First-principles data

DFT-PBEsol predicts that tetragonal Cs2 H2 Pd1 in I4/mmm has a formation energy of -0.2 eV/atom.
DFT-PBE gives tetragonal F3 I1 K1 in P4<sub>2</sub>/mmc a formation energy of -1.9 eV/atom.
In experiments on BiSCl (Pnma), the formation enthalpy is -207.5 kJ/mol (powder, 298 K, decomposition pressure measurements). HSE06+D3 predicts that demicheleite-(Cl) (bismuth sulfochloride) has a formation energy of -0.8 eV/atom.
Measurements on OsSe2 (Pa-3) find a formation enthalpy of -120.1 kJ/mol (298.15 K). DFT-PBE predicts that tetragonal osmium diselenide in P4<sub>2</sub>/mnm (remark: doubtful: it includes the strain energy of another functional's geometry) has a formation energy of 0.1 eV/atom.
As measured, SnS2 (P-3m1) has a formation enthalpy of -40 kcal/mol (298 K). HSE06+D3 gives cubic tin disulfide in Fd-3m a formation energy of -0.5 eV/atom.
DFT (r2SCAN) predicts that orthorhombic potassium metagallate in P2<sub>1</sub>2<sub>1</sub>2<sub>1</sub> has a formation energy of -2.0 eV/atom.
DFT (r2SCAN) predicts that monoclinic As2 Ca1 Mg1 Zn1 in P2/m has a formation energy of -1.0 eV/atom.
r²SCAN+U predicts that triclinic Mn3 O10 V3 in P-1 has a formation energy of -2.3 eV/atom.
optB86b-vdW gives monoclinic HgF<sub>2</sub>·2H<sub>2</sub>O in C2/m a formation energy of -1.2 eV/atom.
r²SCAN+rVV10 predicts that orthorhombic calcium stannate has a formation energy of -2.6 eV/atom.
DFT (r2SCAN) predicts that hexagonal Ga3 Mn1 Zr2 in P6<sub>3</sub>/mmc has a formation energy of -0.6 eV/atom.
DFT (r2SCAN) gives orthorhombic Cu1 Ir1 Li2 in Pmmm a formation energy of -0.1 eV/atom.
DFT (r2SCAN) gives WMnB in P-62m a formation energy of -0.3 eV/atom.
DFT (r2SCAN) predicts that NaMnF5 in C2/m has a formation energy of -2.8 eV/atom.
DFT-PBE gives hexagonal Al1 N1 Ti3 in P6<sub>3</sub>/mmc a formation energy of -0.9 eV/atom.
DFT-PBE predicts that cubic Os1 V1 in Pm-3m has a formation energy of -0.2 eV/atom.
r²SCAN+rVV10 gives tetragonal Fe1 O2 Tl1 in I-42d a formation energy of -1.3 eV/atom.
DFT (r2SCAN) predicts that tetragonal Au1 Mn2 Rh1 in I4/mmm has a formation energy of -0.4 eV/atom.
In experiments on LuPO4 (I41/amd), the formation enthalpy is -1956 kJ/mol (powder, 298.15 K, oxide-melt solution calorimetry). hybrid DFT (HSE06) gives zircon-type lutetium phosphate in I4<sub>1</sub>/amd a formation energy of -3.1 eV/atom.
DFT (r2SCAN) predicts that monoclinic Cl6 Li3 Tl1 in C2/m has a formation energy of -1.6 eV/atom.
r²SCAN+U+rVV10 gives Fe2O2(OH)Cl in Pmn21 a formation energy of -1.4 eV/atom.
DFT-PBE predicts that orthorhombic Cl4 Fe1 Li1 in Pmn2<sub>1</sub> has a formation energy of -1.2 eV/atom.
DFT (r2SCAN) gives cubic Pt7 Sc14 Sm12 in Fm-3 a formation energy of -0.6 eV/atom.
DFT (r2SCAN) predicts that cubic Mg1 Ni4 Sr1 in F-43m has a formation energy of 0.0 eV/atom.